DFT results

Crystal  Symmetry  System  Functional  Result  lab value
PbHfO3  R3m  at 15 GPa  optB88-vdW  theoretical band gap 2.71 eV  PbHfO3 (perovskite, Pbam) at ambient pressure: band gap = 3.4 eV (optical measurement)
In3O  R-3c  -  MACE-MPA-0 (machine-learned potential)  ΔEf -0.42 eV atom⁻¹  -